DFT results

Na2U3Se8 (C2/m, No. 12) by r2SCAN+rVV10 => volume 30.7 Å³ per atom
Cs2AgAuCl6 (I4/mmm), +0.8% uniaxial strain along [001] by DFT (PBEsol) => volume 28.6 Å³ per atom; vs observed: unstrained Cs2AgAuCl6 (I4/mmm): volume = 29.98 Å³/atom (diffraction)
Ca24CuMg7O32 (Fmmm, No. 69) by PBE0 => volume 12.7 Å³ per atom
C14H26NiO6 (P-1, No. 2) by r2SCAN+rVV10 => volume 8.1 Å³ per atom; vs observed: volume = 8.66 Å³/atom (293 K, diffraction)
CrV3P4 (Pm, No. 6), -1% biaxial strain in the (001) plane by hybrid DFT (HSE06) => volume 12.4 Å³ per atom
hexagonal delafossite YCuO2 by MS-B86bl => volume 15.7 Å³ per atom
Y2AlSnC (P4/mmm) by DFT (r2SCAN) => volume 20.3 Å³ per atom
ScCrTeO6 (P321, No. 150) by DFT (r2SCAN) => volume 11.1 Å³ per atom
BaSn2Te3 (P-3m1, No. 164), P-3m1 order with 17% unlike pairs by PET-OMAD-S (machine-learned potential) => volume 34.6 Å³ per atom
Ti3VS6 (R-3, No. 148) by DFT (r2SCAN) => volume 17.8 Å³ per atom
Ga2Se2Te (R-3m, No. 166), +1% biaxial strain in the (0001) plane by DFT (LDA) => volume 22.5 Å³ per atom; vs observed: unstrained Ga2Se2Te (I41md): volume = 28.26 Å³/atom (diffraction)
Ba6BiSb2P (P2_1/c, No. 14) by r2SCAN+rVV10 => volume 45.4 Å³ per atom
LaPbSbO6 (P312, No. 149), at 15 GPa by DFT (PBEsol) => volume 13.3 Å³ per atom
Ta2Ru7Co (P3m1) by HSEsol (remark: doubtful) => volume 13.8 Å³ per atom
HfWO5 (Pnma) by r2SCAN+rVV10 => volume 12.8 Å³ per atom
WRuAl2 (I4/mmm, No. 139) by r2SCAN+rVV10 => volume 14.5 Å³ per atom
Ca2MgPt4Ga3 (P-4m2, No. 115) by DFT (r2SCAN) => volume 18.8 Å³ per atom
AgAlxSc1−xO2 (x = 0.233) (R-3m, No. 166), configurationally random alloy by DFT (r2SCAN) => volume 13.1 Å³ per atom
YI2Cl (C2/m, No. 12) by r2SCAN+rVV10 => volume 39.9 Å³ per atom
lithium tetraiodogallate (P2_1/c, No. 14) by r2SCAN+rVV10 => volume 35.9 Å³ per atom
MoRu2 (Cmcm) by MACE-MPA-0 (machine-learned potential) => volume 14.6 Å³ per atom
ScNiAs (F-43m), -1.5% biaxial strain in the (001) plane by AM05 => volume 15.7 Å³ per atom
PuZrH4 (P4/mmm) by DFT (r2SCAN) => volume 10.7 Å³ per atom
RbCO3 (R-3c, No. 167), -1.2% biaxial strain in the (11-20) plane by PET-OMat-S (machine-learned potential) => volume 21.0 Å³ per atom; vs observed: unstrained RbCO3 (P21/c): volume = 15.37 Å³/atom (diffraction)